First-principles data

With r2SCAN+rVV10, we obtain for zabuyelite (Li₂CO₃) a volume of 9.5 Å³ per atom. As measured, it has a volume of 9.74 Å³/atom (diffraction).
With DFT-PBE, we obtain for MgSnN2 (R-3m) a volume of 11.5 Å³ per atom.
Calculations on RbCd(CO₃)F (P6̄c2) with DFT (r2SCAN) yield a volume of 15.3 Å³ per atom. As measured, RbCd(CO3)F (P-6c2) has a volume of 15.23 Å³/atom (293 K, diffraction).
With DFT (r2SCAN), we obtain for the sodium mercury phosphide NaHgP (P6₃/mmc) a volume of 23.0 Å³ per atom.
With DFT (r2SCAN), we obtain for H₂Si₂O₃ (I2₁3) a volume of 22.3 Å³ per atom. Experiment gives H2Si2O3 (R-3) a volume of 13.20 Å³/atom (diffraction).
With DFT (r2SCAN), we obtain for the Th-Mg-Ni compound ThMgNi₄ (F4̄3m) a volume of 14.6 Å³ per atom.
Calculations on HfZrB₂O (R3m) with DFT (r2SCAN) yield a volume of 10.8 Å³ per atom.
With r2SCAN+D4, we obtain for P₃N₃Cl₆ (R32) a volume of 27.1 Å³ per atom. Experiment gives P3N3Cl6 (Pnma) a volume of 22.48 Å³/atom (120 K, diffraction).
With DFT (r2SCAN), we obtain for the scandium niobium silicide Sc₃Nb₂Si₄ (P2₁/c) a volume of 17.3 Å³ per atom.
Calculations on Cs2UCl6 (P-3m1) with r2SCAN+rVV10 yield a volume of 31.8 Å³ per atom. In experiments on Cs2UCl6 (P-3m1), the volume is 32.61 Å³/atom (diffraction).
Calculations on the cadmium magnesium nitride CdMg₂N₂ (P3̄m1) with PBE+D3 yield a volume of 13.0 Å³ per atom.
With DFT (r2SCAN), we obtain for the barium zinc antimonide BaZn₂Sb₂ (Pnma) a volume of 27.9 Å³ per atom.
With DFT (r2SCAN), we obtain for the thallium aluminum telluride Tl₃AlTe₃ (P1̄) a volume of 35.3 Å³ per atom.
Calculations on ZnPaSbO₆ (P312) with DFT (r2SCAN) yield a volume of 12.5 Å³ per atom.
Calculations on ThUO₂N₂ (R3̄m) with r2SCAN+rVV10 yield a volume of 13.5 Å³ per atom.
With WC, we obtain for Ti₂AlN MAX phase (under biaxial strain of -1.2% in the (0001) plane) a volume of 12.7 Å³ per atom.
With DFT (r2SCAN), we obtain for Pb₂SiS₄ (Ibam) a volume of 29.4 Å³ per atom. Measurements on Pb2SiS4 (P21/c) find a volume of 24.43 Å³/atom (diffraction).
With rev-vdW-DF2, we obtain for PbGeBr₂Cl₂ (P2₁/m) a volume of 28.7 Å³ per atom.
With PET-OMAD-S (machine-learned potential), we obtain for ordered Mg₀.₅Cd₀.₅Se (R3̄m) a volume of 21.4 Å³ per atom.
With PET-MAD-S 1.6 (machine-learned potential), we obtain for magnesite (MgCO3) (R-3c) (at 3 GPa) a volume of 9.0 Å³ per atom. Experiment gives MgCO3 (R-3c) at ambient pressure a volume of 9.32 Å³/atom (diffraction).
With DFT (LDA), we obtain for BN (Fmm2) a volume of 8.8 Å³ per atom. Experiment gives BN (F-43m) a volume of 5.91 Å³/atom (diffraction).
With r2SCAN+rVV10, we obtain for the zinc indium aluminum selenide ZnInAlSe₄ (I4̄) a volume of 25.2 Å³ per atom.
With DFT-PBEsol, we obtain for white tin (Sn) a volume of 26.9 Å³ per atom. As measured, it has a volume of 27.05 Å³/atom (diffraction).
Calculations on VSbO₄ (I4₁/a) with DFT (r2SCAN) yield a volume of 12.0 Å³ per atom.
With DFT-PBE, we obtain for CrHS2 (I41md) a volume of 16.4 Å³ per atom.
Calculations on CaSiH (Cmcm) with r2SCAN+rVV10 yield a volume of 16.6 Å³ per atom.
Calculations on cubic CdTe (under biaxial strain of +1% in the (001) plane) with DFT-PBEsol yield a volume of 34.6 Å³ per atom. When unstrained CdTe (F-43m) is measured, the volume is 34.01 Å³/atom (diffraction).
With r2SCAN+U, we obtain for NaSrTiOsO₆ (C2/m) a volume of 11.7 Å³ per atom.
With r2SCAN+rVV10, we obtain for PaCl₃F₂ (C2/m) a volume of 26.4 Å³ per atom.
With DFT (r2SCAN), we obtain for Sc4NiPt6Ga6 (Im-3m) a volume of 16.1 Å³ per atom.
With DFT-PBE, we obtain for T2 phase W₅SiB₂ a volume of 12.8 Å³ per atom.
With DFT-PBE, we obtain for the strontium nickel oxide SrNiO₃ (P6₃mc) a volume of 12.5 Å³ per atom.